Simulation summary

ZrPd5Pt2 (Pbam) / r²SCAN / unscreened plasma energy of the conduction electrons: 3.54 eV / minimum unscreened plasma energy over polarizations: 2.91 eV / lowest plasmon energy ħω_pl: 21.47 eV / quasi-static Q_LSPR (−ε_1/ε_2) at 633 nm: 0.37 / solar absorptance of an opaque sample: 34 % / visible transmittance T_vis at a film thickness of 10 nm: 17 %
orthorhombic Cd1 Fr1 Ho1 Se3 (Cmcm) / r²SCAN+rVV10 / average electron effective mass: 0.26 mₑ
tetragonal Sn3 Te1 (P4/mmm) / r²SCAN+rVV10 / ε_2^inter(3 eV): 8.3 / ε_2^inter(5 eV): 3.5
tetragonal O4 Si1 Zn2 (I-42m) / AM05 / incompressibility: 106 GPa
tetragonal Ir1 Ni2 Ta1 (P4/mmm) / GGA-PBEsol / Debye temperature (elastic): 411.7 K
cubic Fe4 Nb1 Pd1 (F-43m) / r²SCAN / Nb 4d projected DOS at the Fermi level (states/eV per Nb atom): 0.70 / Fe 3d projected DOS at the Fermi level (states/eV per Fe atom): 0.32 / Pd 4d projected DOS at the Fermi level (states/eV per Pd atom): 0.15
tetragonal Al2 Ba1 Ni1 Zn1 (I4mm) / HISS / lowest zone-center optical phonon frequency (negative if imaginary): 90.24 1/cm
Fe3GaN (Cmcm), +1.5% biaxial strain in the (001) plane / HSE06 (remark: doubtful) / cell volume per atom: 12.4 Å^3/atom
YPd3(110) with a PdGe(111) overlayer / r²SCAN+rVV10 / ideal work of separation (W_sep): 3.12 J m⁻² / minimum distance across the interface d_min: 2.34 Å / work function of the film minus that of the substrate: 0.23 eV
hexagonal GaN, F interstitial defect neighboring Ga-site Zn (F_i–Zn_Ga) / HSE06 (remark: Zn_Ga–F_i(+1) can rearrange into a lower defect; Zn_Ga–F_i can rearrange into a lower defect; F_i can rearrange into a lower defect) / binding energy E_b for E_F at the VBM (energy cost of separating the pair): 0.62 eV
monoclinic Li1 O8 Os2 Rb1 (C2/m) / r²SCAN / 4p-projected electron count per Rb site in the occupied bands: 6.0 / Rb 4p-band center vs. VBM (occupied states): -10.61 eV / 5d-projected electron count per Os site in the occupied bands: 4.8 / Os 5d-band center vs. VBM (occupied states): -7.25 eV / 2p-projected electron count per O site in the occupied bands: 4.7 / O 2p-band center vs. VBM (occupied states): -4.77 eV
tetragonal Fe1 Ir4 Ti1 Zn2 (P4/mmm) / r²SCAN + SOC / magnetocrystalline anisotropy K: -5.98 MJ/m³ / magnetic anisotropy energy (MAE): -4.1 meV per magnetic atom / spin magnetization: 0.46 T
monoclinic Hg1 K2 S1 Se3 Si1 (Cm) / GGA-PBEsol / formation energy from the elements: -0.74 eV per atom
trigonal Br6 Cs1 In1 U1 (P-31c) / r²SCAN+U / average Bader volume of Cs: 41.4 Å^3 / average Bader volume of In: 32.6 Å^3 / average Bader volume of U: 20.4 Å^3 / average Bader volume of Br: 43.3 Å^3
monoclinic Br4 Li1 Sr1 Tl1 (P21/m) / r²SCAN+rVV10 shifted to the HSE06 gap / refractive index along the b axis at 589 nm: 1.92 / principal refractive index at 589 nm (axis close to the bc-plane normal): 1.94 / index of refraction at 589 nm for light polarized 5° from the c-axis: 1.99
orthorhombic As1 N1 Ni2 Sr1 (Cmcm) / r²SCAN + SOC / orbital moment μ_L of Ni for spins parallel to the c axis: 0.039 Bohr magnetons
(011)-oriented monoclinic Au2 Cu1 F8 surface (P21/c), outermost layer F, subsurface F, Au and F / r²SCAN / calculated surface bandgap E_g: 0.89 eV
monoclinic Ag1 Li3 Te6 U2 (C2/m) / r²SCAN+rVV10 / cell volume per atom: 28.0 Å^3/atom
monoclinic Sb(SO4)(OH)·H2O (P21/c) / r²SCAN+rVV10 / 5s-projected electron count per Sb site in the occupied bands: 1.7 / Sb 5s-band center vs. VBM (occupied states): -5.52 eV / 5p-projected electron count per Sb site in the occupied bands: 1.4 / Sb 5p-band center vs. VBM (occupied states): -4.25 eV / 1s-projected electron count per H site in the occupied bands: 0.3 / H 1s-band center vs. VBM (occupied states): -7.28 eV
tetragonal Nb5 Ru2 Ta1 (I4/mmm) / r²SCAN / real part of the relative permittivity at 633 nm: -11 / imaginary dielectric function ε_2(633 nm): 47
ZrIrCuIn (F-43m) / GGA-PBEsol / formation energy from the elements: -0.42 eV per atom
HfPdAg (I4mm) / r²SCAN / calculated energy gap including spin-orbit interaction: 0.00 eV
tetragonal As4 S4 (I-42m) / DD-r²SCANH with spin-orbit coupling / calculated electronic band gap: 2.66 eV; vs experiment: As4 S4 (P21/c): band gap = 2.4 eV (single crystal, photoconductivity threshold)
tetragonal Ca2 Mg1 P3 Pt7 (I-4m2) / r²SCAN (remark: metallic, and in good metals electrons carry most of the heat) / bulk modulus divided by modulus of rigidity: 2.80 / speed of longitudinal sound waves: 4.47 km/s / transverse elastic wave velocity v_t: 2.20 km/s / mean sound velocity v_m: 2.47 km/s / T_D: 287 K / minimum lattice thermal conductivity κ_min: 0.75 W/(m·K)
Nd3CuSiS7 (P63) / BSE on r²SCAN / S K-edge linear dichroism: 0.04 Mb / BSE depth of the lowest-energy S K-edge XAS peak below the CBM: -2.0 eV
BaAgAsS3 (P213) / r²SCAN / calculated electronic band gap: 2.83 eV
NaZnZr2F11 (C2/m) / r²SCAN / average Bader volume of Na: 8.3 Å^3 / average Bader volume of Zn: 8.7 Å^3 / average Bader volume of Zr: 9.5 Å^3 / average Bader volume of F: 15.7 Å^3
trigonal In1 Sb2 Se3 (P-3m1), Sb-site Pb (PbSb) (3-fold site), 1/12 substitution / r²SCAN+D3(BJ) (remark: doubtful) / c-axis length: 23.16 Å
monoclinic Ni1 O4 W1 (P2/c) / B3LYP / static ε_r: 15.8; vs experiment: static permittivity = 19.7 (298 K, eps33, at 5-500 kHz)
CsNa2NbSe4 (I-42m) / PET-MAD-S 1.6+D3(BJ) (machine-learned potential) / cell volume per atom: 32.3 Å^3/atom
monoclinic La1 Mn1 O1 Se2 (C2/m), temp. 300 K / r²SCAN / percentage ratio of third-order to harmonic forces under classical thermal sampling: 18 / percentage contribution of four-phonon processes to the scattering of heat-carrying phonons: 7 / percent of lattice heat conduction due to interband phonon tunneling: 6
tetragonal As4 Be2 Ge1 Si1 (I-4), vacant Si site (VSi), under the most favorable growth conditions for the defect / r²SCAN with HSE06 band edges / formation energy E_f of the defect with charge +2 for a Fermi level at the top of the valence band: 1.98 eV / formation energy E_f of the defect with charge +1 for a Fermi level at the top of the valence band: 1.84 eV / formation energy E_f of the defect with charge 0 for a Fermi level at the top of the valence band: 1.96 eV / formation energy E_f of the defect with charge -1 for a Fermi level at the top of the valence band: 3.82 eV / formation energy E_f of the defect with charge -2 for a Fermi level at the top of the valence band: 4.82 eV / formation energy E_f of the defect with charge -3 for a Fermi level at the top of the valence band: 6.17 eV